Computed values

Q: What does DFT (PBEsol) give for CaPd2Si2 [#139] (in the SrPd2Si2 lattice)?
A: The electronic density of states near the Fermi level (within about 0.2 eV) is 0.518 states/eV per atom.

Q: What does DFT (PBE) give for Rb2Sn2O3 [#12]?
A: The E_form is -1.41 eV atom⁻¹.

Q: What does DFT (PBE) give for zinc-blende BeSe [F-43m] (remark: without LO-TO splitting)?
A: The highest-frequency Γ mode without LO–TO splitting is 494 cm^-1.
In the lab, BeSe (F-43m) shows a highest zone-centre phonon of 501 cm⁻¹ (film, Raman scattering).

Q: What does r²SCAN+U give for Cs2Co2O5 [#166]?
A: The theoretical direct gap Eg^dir is 1.69 eV.

Task: estimate the DFT (PBE) result for Al3BN4 [P-43m] (+3.6% biaxial strain in the (001) plane).
Answer: electron band mass 0.51 mₑ

Task: estimate the PET-OMat-S+D3(BJ) (machine-learned potential) result for a free-standing 2D crystal of ZnTiSb2 [#160] (number of layers: 2).
Answer: cleaving energy 0.63 J m⁻²

Q: What does DFT (PBEsol) give for Mg6AuGa2 [#189]?
A: The V/N is 19.6 Å³ per atom.

Q: What does hybrid DFT (HSE06) give for PbSnTe2 [#166]?
A: The theoretical electronic band gap is 0.74 eV.

Task: estimate the DFT (r2SCAN) result for Sr3Al2Si2 [#71].
Answer: E_form -0.49 eV atom⁻¹

Task: estimate the hybrid DFT (HSE06) result for Ba2Mg3SiAs2 [#194].
Answer: theoretical electronic band gap 0.63 eV

Q: What does PW91 give for half-Heusler TiNiSn?
A: The lowest zone-center optical phonon frequency (negative if imaginary) is 215.7 cm^-1.

Q: What does hybrid DFT (HSE06) give for CaAlH4(BH4) [#111]?
A: The theoretical electronic band gap is 5.75 eV.